Simulation summary

Sc2InS4 (space group C2/m) / r²SCAN / density: 3.37 g/cm³ / energy above competing phases: 35 meV/atom
Sr4Fe4O11 (space group Cmmm) / r²SCAN+U / density: 5.37 g/cm³ / energy above competing phases: -9 meV/atom
Y$_6$PoO$_{12}$ (space group R-3) / r²SCAN+rVV10 / density: 5.90 g/cm³ / energy above competing phases: -51 meV/atom / cohesive energy: 6.63 eV/atom
Y$_2$Mg$_3$P$_4$ (space group P2/m) / r²SCAN / density: 3.25 g/cm³ / energy above competing phases: 60 meV/atom / cohesive energy: 4.22 eV/atom
CaYMg17 (space group R3m) / r²SCAN / density: 1.94 g/cm³ / energy above competing phases: 14 meV/atom / cohesive energy: 1.89 eV/atom / states at Fermi level: 0.42 per eV per atom
Ruddlesden-Popper Sr3Cr2O7 (space group I4/mmm) / r²SCAN+U / density: 5.41 g/cm³
SrVO$_3$F (space group P-62m) / r²SCAN / density: 3.73 g/cm³ / cohesive energy: 5.77 eV/atom
Ba$_2$ScSnO$_6$ (space group Fm-3m) / r²SCAN / density: 6.17 g/cm³
Ca$_5$UN$_5$ (space group C2/m) / r²SCAN+rVV10 / density: 4.78 g/cm³ / energy above competing phases: 15 meV/atom / cohesive energy: 5.11 eV/atom
Ru$_5$Rh$_7$ (space group P3m1) / r²SCAN / density: 12.44 g/cm³ / energy above competing phases: 8 meV/atom / cohesive energy: 5.80 eV/atom / states at Fermi level: 1.08 per eV per atom
AcTa$_2$O$_6$ (space group P4/mmm) / optB88-vdW / density: 8.75 g/cm³ / energy above competing phases: 34 meV/atom / states at Fermi level: 0.35 per eV per atom
glassy In–Sn–W–O (20.2 at.% In, 9.1 at.% Sn, 5.6 at.% W and 65.2 at.% O) / r²SCAN+rVV10 (remark: a learned potential made the glass) / density: 6.82 g/cm³
CaSnSe$_2$ (space group P4/mmm) / r²SCAN+rVV10 / density: 4.98 g/cm³ / energy above competing phases: 24 meV/atom / cohesive energy: 4.15 eV/atom / states at Fermi level: 0.00 per eV per atom
MnRhSb$_6$ (space group C2/m) / r²SCAN / density: 7.08 g/cm³ / energy above competing phases: 39 meV/atom / cohesive energy: 3.23 eV/atom / states at Fermi level: 0.30 per eV per atom
spinel MgFe$_2$O$_4$ / r²SCAN+U / density: 4.38 g/cm³ / energy above competing phases: 44 meV/atom; vs experiment: density = 4.52 g/cm³ (cubic)
zinc-blende BP / r²SCAN / density: 2.97 g/cm³ / energy above competing phases: -294 meV/atom / cohesive energy: 5.27 eV/atom; vs experiment: density = 2.97 g/cm³ (cubic, theoretical density), cohesive energy = 5.14 eV per atom (with the zero-point energy taken out)
Cu$_3$SiTe (space group P2/c) / r²SCAN+rVV10 / density: 6.88 g/cm³ / energy above competing phases: 38 meV/atom / cohesive energy: 4.00 eV/atom / states at Fermi level: 0.25 per eV per atom
Pr$_5$Si$_3$ (space group I4/mcm) / r²SCAN / density: 5.98 g/cm³ / energy above competing phases: -6 meV/atom / states at Fermi level: 0.61 per eV per atom
ilmenite-type LiAsO$_3$ / r²SCAN+U / density: 4.54 g/cm³; vs experiment: LiAsO3 (C2/c): density = 3.66 g/cm³ (single crystal, pycnometry)
Rb$_2$Sc$_9$Te$_{12}$ (space group P-31m) / r²SCAN / density: 4.86 g/cm³ / energy above competing phases: 9 meV/atom / cohesive energy: 4.25 eV/atom / states at Fermi level: 0.23 per eV per atom
amorphous In6Se94 / r²SCAN+rVV10 (remark: a learned potential made the glass) / density: 4.408 g/cm³ / Young's modulus: 13.709 GPa / mean coordination: 2.203 / mean bond length: 2.429 Å / formation energy: 0.006 eV/atom
Mg$_4$Ga$_4$P$_3$N (space group I4mm) / r²SCAN / density: 3.762 g/cm³ / mean distance to the nearest neighbour: 2.268 Å / lattice constant a: 5.067 Å / lattice constant c: 16.61 Å / mean distance from N to its nearest neighbour: 1.859 Å / mean distance from P to its nearest neighbour: 2.298 Å
BaSrCu2As2 (space group P-3m1) / r²SCAN / density: 5.87 g/cm³ / energy above competing phases: 1 meV/atom / cohesive energy: 3.82 eV/atom / states at Fermi level: 0.06 per eV per atom
PtAuIn (space group Imma) / PBEsol / density: 13.59 g/cm³ / mean distance to the nearest neighbour: 2.747 Å / lattice constant a: 5.657 Å / lattice constant b: 7.170 Å / lattice constant c: 6.107 Å / mean distance from the Pt site to its 10 nearest neighbours: 2.763 Å